TbMn6Sn6 (hexagonal HfFe6Ge6 type, P6/mmm, Z = 1, single crystal, single-crystal X-ray diffraction) | measured | unit cell volume 239 Å³, or 18.38 Å³ per atom
Fe3O4 (F-43m, Z = 8, diffraction) | measured | unit cell volume 591.5 Å³, or 10.56 Å³ per atom
FeLu2S4 (spinel, Fd-3m, 56 atoms per cell) | measured | unit cell volume 1263 Å³, or 22.56 Å³ per atom
C6H3N2 (C2/c, 88 atoms per cell, 293 K, diffraction) | measured | unit cell volume 1001 Å³, or 11.37 Å³ per atom
K2TaF7 (P21/c, Z = 4, diffraction) | measured | unit cell volume 633.5 Å³, or 15.84 Å³ per atom
WN (hexagonal, WC type (Bh), P-6m2, Z = 1, possibly oxygen-containing) | measured | unit cell volume 20.48 Å³, or 10.24 Å³ per atom
GdCr3(BO3)4 (alpha, rhombohedral huntite-type, R32, hexagonal axes, Z = 3, 300 K, hexagonal setting, powder XRD) | measured | unit cell volume 582.3 Å³, or 9.71 Å³ per atom
ZnCu2SiS4 (Pmn21, Z = 2, single crystal, 296 K, single-crystal X-ray diffraction) | measured | unit cell volume 292.2 Å³, or 18.26 Å³ per atom
Ho (hcp, P63/mmc, 2 atoms per cell, 298 K) | measured | unit cell volume 62.38 Å³, or 31.19 Å³ per atom
TlSb3As2S8 (Pna21, 112 atoms per cell, diffraction) | measured | unit cell volume 2729 Å³, or 24.37 Å³ per atom
CdF2 (Fm-3m, Z = 4, diffraction) | measured | unit cell volume 156.4 Å³, or 13.03 Å³ per atom
LaPt (Cmcm, 8 atoms per cell) | measured | unit cell volume 199.9 Å³, or 24.99 Å³ per atom
NaFe2O3 (P-3m1, 6 atoms per cell, diffraction) | measured | unit cell volume 62.54 Å³, or 10.42 Å³ per atom
LiMn2O4 (spinel, Fd-3m, 56 atoms per cell) | measured | unit cell volume 557.6 Å³, or 9.96 Å³ per atom
Sr8Mn3N9 (P21/c, 80 atoms per cell, 293 K, diffraction) | measured | unit cell volume 1475 Å³, or 18.43 Å³ per atom
CaSO4 (Cmcm, Z = 4, diffraction) | measured | unit cell volume 305.5 Å³, or 12.73 Å³ per atom